First-principles data

## monoclinic CoSbSe (P2/m)
r2SCAN+rVV10 results
volume: 18.6 Å³ per atom

## Sc2CoPd (Fm-3m)
r2SCAN results
volume: 16.9 Å³ per atom

## monoclinic CdN6 (C2), under an applied pressure of 15 GPa
PBEsol results
volume: 10.3 Å³ per atom

## simple cubic silicon
r2SCAN results
volume: 16.2 Å³ per atom
experiment: Si (Fd-3m): volume = 20.02 Å³/atom (298 K, diffraction)

## rhombohedral NaRuO3 (R-3m)
PBEsol results
volume: 12.7 Å³ per atom

## rhombohedral Co4Sn (R-3m)
HSE06 results
remark: doubtful
volume: 15.2 Å³ per atom

## tetragonal Ba2Mg2As2O (I4/mmm)
MACE-MPA-0 (machine-learned potential) results
volume: 23.9 Å³ per atom

## orthorhombic gadolinium scandate
r2SCAN results
volume: 12.5 Å³ per atom
experiment: volume = 12.47 Å³/atom (diffraction)

## Cu3Au-type Pt3Sn
vdW-DF-cx results
volume: 16.2 Å³ per atom
experiment: volume = 16.00 Å³/atom (diffraction)

## tetragonal Gd2Sc2Ge2C (I4/mmm)
r2SCAN results
volume: 21.1 Å³ per atom

## delta-Pd2Al3 (P-3m1), under an applied pressure of 3 GPa
PET-OMAD-S (machine-learned potential) results
volume: 15.4 Å³ per atom

## tetragonal La2Ni3PdSn4 (P-4m2)
r2SCAN results
volume: 20.9 Å³ per atom

## tetragonal Hg2Cd2ZnTe5 (I-4m2)
r2SCAN+rVV10 results
volume: 33.3 Å³ per atom

## chalcopyrite zinc germanium arsenide
PET-MAD-S 1.6 (machine-learned potential) results
volume: 22.6 Å³ per atom
experiment: volume = 22.40 Å³/atom (diffraction)

## tetragonal Cu4Se (P-421c)
SevenNet-0 (machine-learned potential) results
volume: 14.3 Å³ per atom

## hexagonal Hf2ZrO3 (P-62m)
r2SCAN results
volume: 12.5 Å³ per atom

## Pt4AlGa3Ge4 (P-43m)
mBEEF results
volume: 17.3 Å³ per atom

## tetragonal LiCaSnN (I4mm)
r2SCAN results
volume: 17.4 Å³ per atom

## triclinic TaWReSe6 (P1)
HSE06+D3 results
volume: 19.2 Å³ per atom

## triclinic C12H36Cl12O6S6Tc3 (P-1), under an applied pressure of 3 GPa
rVV10 results
volume: 11.4 Å³ per atom

## tetragonal Li2RaGeSe4 (I-42m), biaxial ε_∥ = -1.6%, (001) plane
r2SCAN+D3(BJ)-ATM results
volume: 26.1 Å³ per atom

## tetragonal ordered Mg0.5Zn0.5Se (P-4m2), biaxial ε_∥ = +1.5%, (001) plane
PET-OMat-S (machine-learned potential) results
volume: 25.6 Å³ per atom

## orthorhombic NaIO2F2 (Cmcm)
r2SCAN results
volume: 15.5 Å³ per atom
experiment: volume = 15.43 Å³/atom (293 K, diffraction)

## L12 Cu3Pt
HSE06 results
volume: 12.8 Å³ per atom

## orthorhombic YBiGeO5 (Pbca)
r2SCAN results
volume: 14.1 Å³ per atom

## trigonal Sr2LaFe2RuO9 (P-3m1)
PBEsol results
volume: 11.4 Å³ per atom

## MoRu2RhAl2 (P4mm)
SOGGA results
volume: 13.4 Å³ per atom

## tetragonal Y2Sc2O (P4/mmm)
r2SCAN results
volume: 21.9 Å³ per atom

## orthorhombic Ba2PtGa3 (Pmm2)
r2SCAN results
volume: 27.7 Å³ per atom

## tetragonal BaSr2VO5 (I4/mcm)
r2SCAN results
volume: 15.6 Å³ per atom

## Sr2NpHfO6 (C2/m)
r2SCAN+U results
volume: 14.9 Å³ per atom

## orthorhombic ordered SnS1.5Se0.5 (Imm2)
HSE06 results
volume: 24.5 Å³ per atom